Computed values

Ni6GaAl (P4/mmm, #123) | r2SCAN + SOC | spin magnetisation: 0.25 T
Na2LiTaS4 (P-42m, #111) | r2SCAN+rVV10 | energy above hull: 106 meV/atom | cohesive energy: 4.32 eV/atom | density: 2.14 g/cm³ | formation energy with spin-orbit coupling: -1.250 eV/atom
TiTaZn4 (F-43m) | r2SCAN | unscreened plasma energy of free electrons: 2.52 eV | lowest plasmon: 15.62 eV | plasmonic quality −ε1/ε2 at 633 nm: 0.03 | sunlight absorbed by an opaque piece: 42 % | daylight through a 10 nm film: 25 % | mean interband ε2 from 800 to 2500 nm: 44
Cs3Sn4Br12 (Im-3m, #229) | r2SCAN+rVV10 | volume: 39 Å³/atom
Li3Mg3In2 (R3m) | r2SCAN | mean Bader basin volume (Li): 4.1 Å³ | mean Bader basin volume (Mg): 9.7 Å³ | mean Bader basin volume (In): 59.4 Å³
Ir4Sb4Se3S (R3, #146) | HSE06 | volume: 19 Å³/atom
lanthanum oxyorthosilicate (C2/c, #15), spin-unpolarized | r2SCAN | density: 5.19 g/cm³ | cohesive energy: 6.92 eV/atom
Ti5Rh3 (Im-3m, #229) | mBEEF | energy of formation: -0.7 eV/atom
SrYCu2 (Amm2, #38) | r2SCAN | colour CIELAB (L*): 81 | colour CIELAB (a*): 3 | colour CIELAB (b*): 12 | colour CIELAB (C*): 13
MgSn (Pm-3m, #221) | vdW-DF3-opt2 (remark: doubtful) | mean Fermi velocity: 12.73 10⁵ m/s
InGeS3 (P-31m, #162) | r2SCAN+rVV10 | free path beyond which half of the heat is carried at 300 K by the Boltzmann equation in r2SCAN: 65.5 nm | share of the heat-carrying phonons' scattering that is by four-phonon collisions at 300 K by the Boltzmann equation in r2SCAN: 6.3 %
Cs4PoO4 (P-1) | r2SCAN+rVV10 | energy above hull: 0.0 meV/atom | cohesive energy: 3.33 eV/atom | density: 5.73 g/cm³ | formation energy with spin-orbit coupling: -1.383 eV/atom
ZnMnSe2 (R3m, #160) | r2SCAN | mean electron mass: 0.20 m_e
cadmium germanium phosphide chalcopyrite, antisite cadmium on the germanium sublattice, growth conditions most conducive to defect formation | r2SCAN with HSE06 band edges | formation energy with Fermi level at valence band top (charge 0): 2.35 eV | formation energy with Fermi level at valence band top (charge -1): 2.41 eV | formation energy with Fermi level at valence band top (charge -2): 2.87 eV
ZnThN2 (R-3m, #166) | HSE06 | theoretical band gap: 3.1 eV
Ba3Zn2Ga4 (C2/m, #12) | r2SCAN (remark: metallic, and in good metals electrons carry most of the heat) | bulk over shear modulus: 1.77 | longitudinal sound speed: 3.48 km/s | transverse sound speed: 1.97 km/s | mean sound speed: 2.20 km/s | Debye temperature: 216 K | minimum lattice thermal conductivity: 0.45 W/(m K)
Ba3Hf2O7 (I4/mmm, #139) | r2SCAN | mean phonon frequency (Ba): 103 cm-1 | mean phonon frequency (Hf): 166 cm-1 | mean phonon frequency (O): 362 cm-1
InB3NP3 (Pm, #6), same cell size and shape as GaB3NP3 | HSE06 | theoretical band gap: 0.0 eV
nickel titanate (R3c, #161) | r2SCAN+U | lowest optical vibration at Γ: 197 cm⁻¹
In3GaP4 (P-43m, #215) | r2SCAN | strongest infrared line: 308 cm-1 | strongest infrared line's intensity: 2581 km/mol | total infrared intensity: 3082 km/mol | highest polar longitudinal frequency: 352 cm-1
SrCaTeSe (R3m), La on Sr's site | HSE06 | transition level above valence band (+1/0): 2.37 eV | transition level below conduction band (+1/0): 0.04 eV
Ruddlesden–Popper Li2La2Ti3O10 | r2SCAN shifted to the HSE06 gap | refractive index at long wavelengths: 2.16 | electronic permittivity: 4.68 | refractive index at 589 nm: 2.23 | birefringence at long wavelengths: 0.021 | birefringence at 589 nm: 0.015 | Abbe number: 26
MgCd4Se5 (R3m, #160), biaxially strained by +2.4% in the (0001) plane | HSE06 | lowest optical phonon at the zone centre (negative if imaginary): 27.01 cm⁻¹
Mg2ZrTiO6 (R3, #146), biaxially strained by -1.2% in the (11-20) plane | PBEsol | volume: 11 Å³/atom
Ca2LaInSe4 (P2/m), at 300 K | r2SCAN+rVV10 (remark: These force constants put the top of the spectrum at 230 cm⁻¹, where frozen waves give 243, so the fit is doubtful) | frequency below which heat is carried in 100 nm grains (50%): 49 cm-1 | frequency below which heat is carried in 100 nm grains (90%): 122 cm-1
CdIn2GeAs4 (I-42m), holes | r2SCAN + SOC (remark: The undoped crystal's own electrons and holes change the coefficient by 10 μV/K or more up to 10¹⁸ per cm³ at 300 K, up to 10¹⁹ at 600 K and up to 10¹⁹ at 900 K, and the second set's often at heavier doping and lower temperature too. Those values, of which some even have their sign reversed, hang on the gap, and on giving electrons and holes the same relaxation time. r2SCAN usually makes a gap too narrow. HSE06 gives these bands a gap of 0.44 eV) | highest power factor over relaxation time (300 K): 7.7 ×10¹⁰ W/(m K² s) | highest power factor over relaxation time (600 K): 27 ×10¹⁰ W/(m K² s) | highest power factor over relaxation time (900 K): 51 ×10¹⁰ W/(m K² s)
SrMgAuGa (R3m, #160) | PBEsol | density of states within about 0.2 eV of the Fermi level: 0.601 states/eV per atom | shear modulus (Hill average): 21.28 GPa | Young's modulus (Hill average): 53.70 GPa | elastic constant C11: 114.8 GPa | elastic constant C12: 38.47 GPa | elastic constant C13: 17.25 GPa
Al2O3 covered by Mn3Zr | r2SCAN (remark: a learned potential made the glass) | work function of the parted electrode: 3.416 eV | unrelaxed work of separation: 2.765 J/m²
C5H14Cl4N3Sb (P-1, #2) | r2SCAN+rVV10 | shear modulus: 3.9 GPa | Young's modulus: 10.6 GPa | Poisson ratio: 0.36 | density: 1.99 g/cm³ | hydrostatic bulk modulus: 12.0 GPa | universal anisotropy index: 3.7
vanadyl molybdate (P1, #1) | r2SCAN+U+rVV10 | volume: 13 Å³/atom; vs measured: VMoO5 (P4/n): volume 13.30 Å³/atom (diffraction)
ZnB9N(10-11) surface (R-3m, #166), terminated by 3 B, with B beneath | r2SCAN | work function: 4.8 eV
LaInSn2 (P4/mmm, #123) | r2SCAN | shear modulus: 29.4 GPa | Young's modulus: 75.4 GPa | Poisson ratio: 0.28 | density: 7.43 g/cm³ | hydrostatic bulk modulus: 58.3 GPa | universal anisotropy index: 0.41